Simulation summary

| formula | symmetry | system | functional | remark | theoretical electronic band gap [eV] | measured |
|---|---|---|---|---|---|---|
| KBaHfTaO6 | F-43m | - | DD-RSH-CAM with spin-orbit coupling | - | 5.42 | - |
| ScRh5Sb | P4/mmm | - | PBEsol+SOC | - | 0.00 | - |
| Y3PdIn2Al3 | P-62m | - | r2SCAN | - | 0.00 | - |
| CuBi3O6 | P2/m | (110) slab, 9.5 Å thick layer | HSEsol | - | 1.29 | - |
| Al15BiSb8As8 | C2 | start: r²SCAN | GW (G0W0 from r2SCAN) | - | 0.70 | - |
| LaRuRhB2 | F222 | - | r2SCAN | - | 0.00 | - |
| Rb3Nb2AsSe11 | Cc | at the r2SCAN+rVV10 geometry | B3LYP | - | 2.36 | - |
| Tl3Tm3PaS8 | R-3m | - | HSE06 | 4f levels left out | 1.75 | - |
| TaCo2Ni | - | (100) slab, ≈9 Å thick, Co → Ir substitution at the outermost Co sites | HSE06 | - | 0.00 | - |
| Ca3MgSn | Cmcm | - | r2SCAN | - | 0.00 | - |
| A15 V3Sn | - | ISPIN = 1 | r2SCAN | - | 0.00 | V3Sn (A15, Pm-3n): band gap = 0 eV (a metal, no gap) |
| PbPuCl6 | R-3 | - | r2SCAN+U | - | 1.14 | - |
| ordered Mg0.25Hg0.75Te | Amm2 | - | MS2 | - | 0.00 | - |
| YSc2Ga2N5 | I4/mmm | at the lattice parameters of YSc2In2N5 | HSE06 | doubtful | 0.60 | - |
| ZrS3 | P21/m | uniaxial strain ε = +2.25% along [100] | rev-vdW-DF2 | - | 1.07 | unstrained ZrS3 (monoclinic, P21/m): optical gap = 2.17 eV (single crystal, optical transmission) |
| Pd | - | ε_biax = -1.5% in the (111) plane | HSE06 | - | 0.00 | unstrained Pd (Fm-3m): band gap = 0 eV (a metal, no gap) |
| monoclinic KO3Cl | P21/m | - | LDA | - | 5.31 | band gap = 8.0 eV (reflection and photoemission yield spectra) |
| BeZnSe2 | R3m | uniaxial strain ε = +2% along [0001] | r2SCAN | - | 2.72 | - |
| BaMgCdBr6 | P-31c | - | HSE06 | - | 4.77 | - |
| Cs2ThTe3 | C2/m | - | HSE06 | - | 2.70 | - |
| RbTl2PbBr5 | Immm | - | HSE06 | - | 3.09 | - |
| KH2F3 | C2/c | - | HSE06 | - | 9.64 | - |
| Ti3WGe4Sb4 | P4mm | - | r2SCAN | - | 0.00 | - |
| CoB2O4 | C2/c | - | GW (G0W0 from HSE06) | - | 5.09 | - |
| WSnS2Se2 | P3m1 | - | r2SCAN+rVV10 | - | 0.00 | - |
| FrAuI2Cl | I4/mmm | - | HISS | - | 1.53 | - |
| La2Ru4ZnGe3 | P-4m2 | - | r2SCAN | - | 0.00 | - |
| Np2N3 | Ia-3 | - | HSE06 | - | 0.00 | - |
| YWAs3 | P21/m | -1.5% biaxial strain in the (001) plane | PBEsol | - | 0.00 | - |
| BiNbO4 | C2/c | +1.5% (010) biaxial strain, out-of-plane dimension fixed | r2SCAN | - | 3.05 | unstrained BiNbO4 (phase not stated): band gap = 2.6 eV |
| Na3As | P6/mmm | - | r2SCAN+rVV10 | - | 0.39 | - |
| Pt5ZnTe | P4/mmm | - | HSE06 | - | 0.00 | - |